{"formula": "Co2Ta4N", "sg": "Fd-3m, No. 227", "xc": "DFT-r2SCAN", "average linear coefficient of thermal expansion (CTE) at 1000 K [10⁻⁶/K]": 6.8, "average linear coefficient of thermal expansion (CTE) at 1300 K [10⁻⁶/K]": 6.9}
{"formula": "HfCrP", "sg": "P-62m", "case": "(10-10) surface, 17.0 Å film", "xc": "DFT-PBEsol", "density of states within about 0.2 eV of the Fermi energy [states/eV per atom]": 0.673, "degree of spin polarisation around EF [%]": -11.94, "largest atomic spin magnetic moment [μB]": 1.803}
{"formula": "C28H37N3O9", "sg": "P1, No. 1", "xc": "DFT-HSE06", "calculated minimum vertical gap between the valence and conduction bands [eV]": 3.03, "calculated band gap with SOC [eV]": 3.03}
{"formula": "PdCd", "sg": "Pm-3m", "case": "on the lattice of PdIn", "xc": "rev-vdW-DF2", "density of states within about 0.2 eV of the Fermi energy [states/eV per atom]": 0.420}
{"formula": "WMoSe2S2", "sg": "P-6m2", "case": "Se vacancy", "xc": "DFT-HSE06", "(−/0) level relative to the valence band maximum [eV]": 1.25, "(−/0) level's depth below the conduction band minimum [eV]": 0.01}
{"formula": "LiCd2MoF8", "sg": "Cmmm", "xc": "r2SCAN+U", "VB effective density of states at 300 K [cm^-3]": 6.2e+20, "E(VB) − E(VB−1) in the spin channel of the valence-band maximum [eV]": 0.07, "depth of the opposite-spin valence-band top below the VBM [eV]": 2.31}
{"formula": "ZnMg3O4", "sg": "P-43m, No. 215", "case": "O_i", "xc": "r2SCAN with HSE06 band edges", "remark": "further charges may be stable", "full width at half maximum of the emission band at 300 K for electron capture at charge +1 [eV]": 0.52}
{"formula": "K2CaSe2O6", "sg": "R-3m, No. 166", "xc": "r2SCAN+rVV10", "shear modulus μ [GPa]": 23, "E [GPa]": 59}
{"formula": "Zn3VNb2Ti6", "sg": "Cmmm, No. 65", "case": "(001) in-plane biaxial strain of +2.4%, no out-of-plane cell relaxation", "xc": "DFT-PBEsol", "density of states within about 0.4 eV of the Fermi energy [states/eV per atom]": 1.320, "total energy per atom referenced to zero strain [meV per atom]": 15.45, "average in-plane stress (σxx + σyy)/2 (tensile > 0) [GPa]": 6.100}
{"formula": "GaCuTeSe", "sg": "R3m, No. 160", "xc": "r2SCAN + SOC", "remark": "The undoped crystal's own electrons and holes change the coefficient by 10 μV/K or more up to 10²⁰ per cm³ at 300 K, up to 10²¹ at 600 K and up to 10²¹ at 900 K, and the second set's often at heavier doping and lower temperature too. Those values, of which some even have their sign reversed, hang on the overlap, and on giving electrons and holes the same relaxation time. r2SCAN can close a real gap. HSE06 gives these bands no gap", "intrinsic σ/τ along the a axis at 300 K [×10¹⁸ per Ω m s]": 54, "intrinsic σ/τ along the a axis at 600 K [×10¹⁸ per Ω m s]": 64, "intrinsic σ/τ along the a axis at 900 K [×10¹⁸ per Ω m s]": 76, "undoped electrical conductivity over relaxation time along the c axis at 300 K [×10¹⁸ per Ω m s]": 28, "undoped electrical conductivity over relaxation time along the c axis at 600 K [×10¹⁸ per Ω m s]": 33, "undoped electrical conductivity over relaxation time along the c axis at 900 K [×10¹⁸ per Ω m s]": 38}
{"formula": "TiTe", "sg": "P63/mmc, No. 194", "xc": "r2SCAN+rVV10", "largest atomic magnetic moment [μB]": 1.27, "saturation magnetization [T]": 0.00, "absolute value of the spin polarization at EF [%]": 0.00, "energy advantage of parallel spin alignment over the best alternative arrangement [meV per magnetic atom]": -91}
{"formula": "BiCa4NTe", "sg": "Cmcm, No. 63", "case": "hole carriers", "xc": "r2SCAN + SOC", "remark": "The undoped crystal's own electrons and holes change the coefficient by 10 μV/K or more up to 10¹⁸ per cm³ at 900 K, and the second set's often at heavier doping and lower temperature too. Those values hang on the gap, and on giving electrons and holes the same relaxation time. r2SCAN usually makes a gap too narrow. HSE06 gives these bands a gap of 0.87 eV", "maximum S²σ/τ at 300 K [×10¹⁰ W/(m K² s)]": 3.0, "maximum S²σ/τ at 600 K [×10¹⁰ W/(m K² s)]": 9.6, "maximum S²σ/τ at 900 K [×10¹⁰ W/(m K² s)]": 17}
{"formula": "VNb2Ge2", "sg": "P4/mbm, No. 127", "xc": "DFT-r2SCAN", "bare intraband plasma frequency ħω_p [eV]": 2.93, "minimum unscreened plasma energy over polarizations [eV]": 2.84, "energy of the lowest-lying plasmon [eV]": 19.85, "solar absorptance αs (opaque) [%]": 43, "visible light transmittance of a 10 nm film [%]": 24, "energy width ΔE of the hyperbolic window [eV]": 0.00}
{"formula": "Fe9Sc2Th", "sg": "R-3m, No. 166", "xc": "DFT-r2SCAN", "mass density [g/cm3]": 7.69, "energy above the convex hull of competing phases [meV per atom]": 6, "cohesive energy of the solid [eV per atom]": 4.74, "DOS at EF [per eV per atom]": 0.54}
{"formula": "Be2GeSiAs4", "sg": "I-4, No. 82", "xc": "HSE06 + SOC", "intrinsic thermopower at 600 K [μV K⁻¹]": 19, "intrinsic thermopower at 900 K [μV K⁻¹]": 76}
{"formula": "TlLi3", "sg": "Fm-3m, No. 225", "case": "biaxially strained by -0.5% in the (111) plane", "xc": "DFT-HSE06", "lowest optical phonon frequency at Γ (imaginary shown as negative) [cm⁻¹]": 184.4}
{"formula": "BeMg7Se8", "sg": "P3m1, No. 156", "xc": "DFT-r2SCAN", "directionally averaged hole effective mass (harmonic mean) [m_0]": 0.604, "largest normal-mode wavenumber at the simulation cell's Brillouin-zone center [cm⁻¹]": 441.0, "mixing energy relative to MgSe and BeSe in the P63mc structure [meV per atom]": 25.33}
{"formula": "P-6m2 NbN(10-10) on P42/mnm GeO2(100)", "xc": "r2SCAN+rVV10", "remark": "this method failed a lab check: work of separation", "interface separation energy [J/m²]": 1.15}
{"formula": "PbZrO3", "sg": "P21/c", "xc": "DFT-r2SCAN", "number of electrons in occupied 6s states per Pb atom": 1.8, "centroid of the occupied Pb 6s PDOS (E_VBM = 0) [eV]": -5.45, "number of electrons in occupied 6p states per Pb atom": 1.0, "centroid of the occupied Pb 6p PDOS (E_VBM = 0) [eV]": -2.71, "number of electrons in occupied 4d states per Zr atom": 1.7, "centroid of the occupied Zr 4d PDOS (E_VBM = 0) [eV]": -3.22}
{"formula": "ZnLaSi", "sg": "Cmcm, No. 63", "xc": "DFT-HSE06", "calculated bandgap energy [eV]": 0.00}
{"formula": "VPd12Bi3", "sg": "P4/mmm", "xc": "DFT-r2SCAN", "average QTAIM charge of V [e]": 1.26, "average QTAIM charge of Pd [e]": -0.27, "average QTAIM charge of Bi [e]": 0.66}
{"formula": "AlZn2Pd", "sg": "P63/mmc, No. 194", "xc": "optB86b-vdW", "density of states within about 0.2 eV of the Fermi energy [states/eV per atom]": 0.234}
{"formula": "ZnN6", "sg": "P21/c, No. 14", "expt.": "a = 3.459, b = 16.261 Å (experimental cell quoted from ICSD 430428, on the paper's own axes)", "xc": "r2SCAN+D3(BJ)", "unit cell dimension a [Å]": 3.441, "b lattice parameter [Å]": 16.09, "length of lattice vector c [Å]": 7.316, "mass density [g/cm3]": 2.632, "mean nearest-neighbour distance [Å]": 1.278, "β (conventional cell) [deg]": 111.5}
{"formula": "La3Ru2Ge3", "sg": "C2/m", "case": "+2% biaxial strain in the (010) plane", "xc": "DFT-PBEsol", "volume [Å3/atom]": 23.1}